Simulation summary

At the r2SCAN level, Cu5AgP in P4/mmm shows an elastic constant C11 of 187 GPa, an elastic constant C12 of 94.1 GPa, an elastic constant C13 of 121 GPa, an elastic constant C33 of 173 GPa, an elastic constant C44 of 32.7 GPa and an elastic constant C66 of 36.5 GPa.

At the r²SCAN+SOC level, TiV2Sb in P42/mmc shows a MAE per unit volume of 0.13 MJ/m³ and a MCA energy of 0.026 meV per magnetic atom.

According to r²SCAN+rVV10, LiAc6Si2S14 in P3, #143 has an EFG Vzz (Li) of -0.02 ×10²¹ V/m².

At the r²SCAN with HSE06 band edges level, a Nd dopant on a Ba site (Nd_Ba) in BaMgAsF in P4/nmm, #129 (under the most favorable growth conditions for the defect) (remark: further charges may be stable) shows a ΔEf(q = +1) with the Fermi energy at the VBM of -0.85 eV and a ΔEf(q = 0) with the Fermi energy at the VBM of 1.11 eV.

According to r2SCAN, a (120) slab of wurtz-stannite Cu2FeSiS4 (outermost layer CuS, subsurface SiS and CuS, from the bulk band edges) has a surface ionization potential of 5.3 eV.

According to r2SCAN, ZrV2Ga4 in I4/mmm, #139 has an absolute value of the nuclear quadrupole coupling constant of vanadium of 5.24 MHz, a position of the highest-frequency peak in the vanadium NQR spectrum of 1.12 MHz, an EFG Vzz (Ga) of -5.65 ×10²¹ V/m², a ηQ(Ga) of 0.38, an absolute value of the nuclear quadrupole coupling constant of gallium of 23.4 MHz and a position of the highest-frequency peak in the gallium NQR spectrum of 12.0 MHz.

At the r2SCAN level, La2Zr2SiO9 in C2/m, #12 shows a formation enthalpy of -3.7 eV per atom.

At the r2SCAN level, Y2AuZn7 in P-4m2, #115 shows a real part of the dielectric constant at a wavelength of 633 nm of -11 and an ε″(633 nm) of 8.3.

At the r2SCAN level, La3Cu4 in Cmcm, #63 (remark: metallic, and in good metals electrons carry most of the heat) shows a B/G of 5.01, a P-wave velocity VP of 3.29 km/s, a shear wave velocity of 1.31 km/s, an average sound velocity of 1.48 km/s, a Debye temperature of 157 K and a κph,min of 0.42 W/mK.

At the HSE06 level, Hg2InAlCl4 in Cm shows a calculated Eg (direct) of 1.15 eV, a calculated energy gap including spin-orbit interaction of 0.82 eV and a calculated spin-orbit-corrected direct band-gap energy of 0.94 eV.

According to r2SCAN, V2WAl in P4/mmm, #123 has a bare conduction-electron plasma energy Ep of 3.54 eV, a minimum principal-axis bare plasma energy ħω_p,min of 3.29 eV, a lowest bulk plasmon energy of 20.12 eV, an opaque-surface solar absorptance α_sol of 42 %, a visible transmittance T_vis at a film thickness of 10 nm of 15 % and an energy width ΔE of the hyperbolic window of 0.00 eV.

At the r2SCAN level, Ag4Au5 in I4/mmm, #139 shows a nearest-neighbour spacing d(Au–Au) of 2.88 Å and a nearest-neighbour spacing d(Ag–Ag) of 2.89 Å.

According to r2SCAN, Mg2Ru12P7 in P-6, #174 has a reflectance at 450 nm of 53 %, a reflectance at 550 nm of 52 %, a reflectance at 633 nm of 52 % and a reflectance at 650 nm of 52 %.

According to r2SCAN, a (010) slab of Y5Pd2In4 in Pbam, #55 (outermost layer In, subsurface Y) has a workfunction of 3.8 eV.

According to r2SCAN, Y8As3NSe4 in R-3m, #166 has an yttrium 4d occupation number per atom of 1.9, a centre of gravity of the occupied Y 4d states with respect to the Fermi energy of -3.40 eV, an arsenic 4s occupation number per atom of 1.5, a centre of gravity of the occupied As 4s states with respect to the Fermi energy of -11.49 eV, an arsenic 4p occupation number per atom of 3.9 and a centre of gravity of the occupied As 4p states with respect to the Fermi energy of -3.35 eV.

According to vdW-DF-cx, SrCuIn in C2/m (remark: doubtful: it relaxed to a cell whose proportions differ from the given one's by over 8%) has a formation enthalpy of -0.3 eV per atom.

At the r²SCAN+rVV10 shifted to the HSE06 gap level, BaCaAs2 in P-6m2, #187 shows a long-wavelength limit of the optical refractive index n∞ of 2.74, a high-frequency dielectric constant ε∞ of 7.53, a n at 589 nm of 3.39, a long-wavelength birefringence of 0.590, a birefringence at 589 nm of 1.641 and a lowest photon energy with direct absorption coefficient α_dir ≥ 1 μm⁻¹ of 1.53 eV.

At the r²SCAN+rVV10 with HSE06 band edges level, Fm-3m SrF2(111) on P21/m HfS3(001) shows a valence-band offset (SrF2 minus HfS3) of -2.75 eV and a conduction-band offset (SrF2 minus HfS3) of 4.38 eV.

At the r²SCAN with HSE06 band edges level, a Mg dopant on a La site (Mg_La) in fergusonite lanthanum orthoniobate (under the most favorable growth conditions for the defect) shows a ΔEf(q = +3) with the Fermi energy at the VBM of -0.29 eV, a ΔEf(q = +2) with the Fermi energy at the VBM of 0.16 eV and a ΔEf(q = -1) with the Fermi energy at the VBM of 3.92 eV.

At the r²SCAN+U level, CaVSb2O8 in Cmmm, #65 shows a critical temperature for antiferromagnetic order of 5.2 K, a MFA critical temperature Tc of 10 K, a Weiss constant θ of -13 K, a magnon energy bandwidth of 6.1 meV, a spin-wave velocity vsw (maximum) of 3.2 km/s and a slowest magnon speed of 0.70 km/s.

According to r2SCAN, Ta2Nb3Mo3 in Immm, #71 has a bare plasma frequency ωpl of 6.57 eV, a r.m.s. Fermi speed of 6.09 ×10⁵ m/s, a ρλ of 7.49 ×10⁻¹⁶ Ω m², a minimum plasma frequency of 5.51 eV, a ħω_p (max) of 7.49 eV and a resistivity scaling figure of merit ρλ for the best axis of 5.92 ×10⁻¹⁶ Ω m².

At the r2SCAN level, SrPdIn2Sn in I4mm, #107 shows a formation enthalpy of -0.6 eV per atom.

Experimentally, Pb5S2I6 (C2/m) has a band gap of 1.73 eV (diffuse reflectance). At the mTASK level, Pb5S2I6 in C2/m, #12 (geometry: r2SCAN-rVV10) shows a calculated bandgap energy of 3.1 eV.

According to r2SCAN, FrPuSbO6 in C2/m, #12 has an unsigned on-site spin magnetic moment (Pu, w/ SOC) of 1.79 μB and a total spin magnetic moment with spin-orbit coupling of 1.87 μB per formula unit.

At the HISS level, neutral B in an interstitial position (B_i) in trititanium aluminide in I4/mmm, #139 (36-atom supercell) shows a mean density of states in a window of roughly ±0.4 eV centred on EF of 0.585 states/eV per atom.

At the r2SCAN level, Fe2MoAl in Fm-3m, #225 shows an interband imaginary permittivity ε″ at 3 eV of 23 and an interband imaginary permittivity ε″ at 5 eV of 7.8.

At the LDA level, ZnHgSe2 in P21/m, #11 shows a reciprocal of the direction-averaged inverse hole effective mass of 0.107 mₑ, a G_Hill of 11.15 GPa, a VRH Young's modulus of 29.36 GPa and a Poisson's ratio νH in the Hill approximation of 0.316.

According to r²SCAN+rVV10, cesium enneachlorodithallate(III) in R-3c, #167 has a highest lattice vibrational frequency of 278 cm-1, a frequency of the highest longitudinal optical (LO) mode at the Γ point of 276 cm-1, a centroid of the phonon DOS of 117 cm-1, a ΘD from the first moment of the phonon DOS of 224 K, a maximum phonon gap width Δω_max of 21 cm-1 and a zero-point energy (ZPE) of 21.7 meV atom⁻¹.

According to r2SCAN, Rb6AgF12 in R-3, #148 has a width of the fully spin-polarized energy window below the VBM of 0.92 eV and a CBM offset between the two spin channels of 1.04 eV.

At the r²SCAN+rVV10 level, CeSn2I8 in C2/m, #12 shows a cerium 5d occupation number per atom of 2.1, a cerium 4f occupation number per atom of 1.1, an occupied Ce 4f band center relative to the valence band maximum of -0.84 eV, a tin 5s occupation number per atom of 1.9, an occupied Sn 5s band center relative to the valence band maximum of -5.26 eV and a tin 5p occupation number per atom of 1.7.

According to r²SCAN+rVV10 with HSE06 band edges, a vacancy on the K sublattice (V_K) in K3OI in Pm-3m, #221 (under the most favorable growth conditions for the defect) (remark: further charges may be stable) has a midgap formation energy of 0.61 eV.

At the MS-PBEl level, RhAl5 in P-3m1 shows a volume per atom of 16 A^3/atom.